Calculated properties

Calculations on cubic ZnIn2 (space group Fm-3m) (in the unit cell of AuIn2) with r2SCAN (remark: doubtful) yield an average band velocity magnitude at EF of 13.87 10⁵ m/s. With PBEsol, we obtain for D022 TaGa3 (in the unit cell of TaAl3) (remark: doubtful) an average band velocity magnitude at EF of 3.619 10⁵ m/s. Calculations on α′-Ag3In (space group Pm-3m) (-1% biaxial strain in the (001) plane) with PBEsol yield an average band velocity magnitude at EF of 11.94 10⁵ m/s, a direction-averaged Drude plasma frequency of 8.455 eV, an unscreened plasma energy in the basal plane of 8.486 eV, a Drude plasma frequency for light polarized along c of 8.393 eV, a direction-averaged resistivity scaling figure of merit (ρ0λ) of 9.035 10⁻¹⁶ Ω m² and a ρλ figure of merit for basal-plane transport of 8.934 10⁻¹⁶ Ω m². With PBEsol, we obtain for L12 Ni3Sn (space group Pm-3m) an average band velocity magnitude at EF of 1.505 10⁵ m/s, a G_Hill of 88.51 GPa, a Young's modulus E in the Hill approximation of 229.7 GPa, an elastic stiffness constant C11 of 274.7 GPa, an elastic stiffness constant C12 of 146.0 GPa and an elastic stiffness constant C44 of 109.6 GPa. Calculations on L12 LuPt3 (space group Pm-3m) with optB86b-vdW (remark: doubtful) yield an average band velocity magnitude at EF of 3.894 10⁵ m/s. With PBEsol, we obtain for B2 BePd (remark: doubtful) an average band velocity magnitude at EF of 6.051 10⁵ m/s. Calculations on L12 TiPt3 (space group Pm-3m) with PBEsol yield an average band velocity magnitude at EF of 2.787 10⁵ m/s, a direction-averaged Drude plasma frequency of 2.575 eV and a direction-averaged resistivity scaling figure of merit (ρ0λ) of 33.41 10⁻¹⁶ Ω m². With PW91, we obtain for rock-salt InP (space group Fm-3m) (remark: doubtful) an average band velocity magnitude at EF of 7.308 10⁵ m/s. With LDA, we obtain for hcp elemental magnesium (at p = 0.5 GPa) an average band velocity magnitude at EF of 10.74 10⁵ m/s. Calculations on NiCu2Ag (space group P4/mmm) with PBEsol (remark: doubtful) yield an average band velocity magnitude at EF of 4.889 10⁵ m/s. Calculations on D022 VAl3 (space group I4/mmm) (at 12 GPa) with PBE yield an average band velocity magnitude at EF of 2.244 10⁵ m/s. With PBE, we obtain for hcp Y (space group P63/mmc) (remark: doubtful) an average band velocity magnitude at EF of 2.614 10⁵ m/s. Calculations on hexagonal AgIn3 (space group P-6m2) with PBE+D3(BJ) (remark: doubtful) yield an average band velocity magnitude at EF of 10.80 10⁵ m/s. Experiment gives ReO3 (Pm-3m) a plasma energy of 5.5 eV (by Drude analysis of optical data, on a bulk sample). Experiment gives unstrained ReO3 (Pm-3m) a plasma energy of 5.5 eV. With PBEsol, we obtain for cubic rhenium(VI) oxide (space group Pm-3m) (biaxial ε∥ = -1.2%, (001) plane) an average band velocity magnitude at EF of 8.994 10⁵ m/s, a direction-averaged Drude plasma frequency of 5.943 eV, an unscreened plasma energy in the basal plane of 6.000 eV, a Drude plasma frequency for light polarized along c of 5.827 eV, a direction-averaged resistivity scaling figure of merit (ρ0λ) of 12.72 10⁻¹⁶ Ω m² and a ρλ figure of merit for basal-plane transport of 12.60 10⁻¹⁶ Ω m². With r2SCAN, we obtain for hexagonal HfZrN2 (space group P-6m2) (remark: doubtful) an average band velocity magnitude at EF of 4.688 10⁵ m/s. Experiment gives unstrained Ag (Fm-3m) a plasma energy of 9.2 eV (Drude fit with constant interband permittivity). With PBE, we obtain for cubic Ag (metallic silver) (space group Fm-3m) (+1.5% [110]/[001] shear strain) an average band velocity magnitude at EF of 14.18 10⁵ m/s, a direction-averaged Drude plasma frequency of 9.229 eV and a direction-averaged resistivity scaling figure of merit (ρ0λ) of 8.350 10⁻¹⁶ Ω m². Calculations on Ti (space group P6/mmm) with PBE yield an average band velocity magnitude at EF of 2.347 10⁵ m/s. Calculations on cubic PbSn2 (space group Fm-3m) (in the unit cell of PtSn2) with PBE yield an average band velocity magnitude at EF of 11.71 10⁵ m/s. Calculations on hcp Ta (space group P63/mmc) with LDA (remark: doubtful) yield an average band velocity magnitude at EF of 4.873 10⁵ m/s. Calculations on hcp elemental cadmium (space group P63/mmc) (biaxial ε∥ = +1.5%, (10-10) plane) with PBE yield an average band velocity magnitude at EF of 12.13 10⁵ m/s, a direction-averaged Drude plasma frequency of 8.130 eV, a direction-averaged resistivity scaling figure of merit (ρ0λ) of 10.65 10⁻¹⁶ Ω m² and an average of the two in-plane principal stresses (tension taken as positive) of 1.463 GPa. Calculations on hexagonal VSe (vanadium(II) selenide) (space group P63/mmc) with PBE (remark: not the ground state; doubtful) yield an average band velocity magnitude at EF of 2.694 10⁵ m/s. With LDA, we obtain for cubic Ag3Sn (space group Pm-3m) (remark: doubtful) an average band velocity magnitude at EF of 11.82 10⁵ m/s. With WC, we obtain for CsCl-type ZrRu (biaxial ε∥ = +3%, (001) plane) (remark: doubtful) an average band velocity magnitude at EF of 5.416 10⁵ m/s. With r2SCAN, we obtain for cubic LaIn3 (space group Pm-3m) (uniaxial strain ε = +4.5% along [110]) (remark: doubtful) an average band velocity magnitude at EF of 6.071 10⁵ m/s and an E_strained − E_unstrained of 12.32 meV per atom.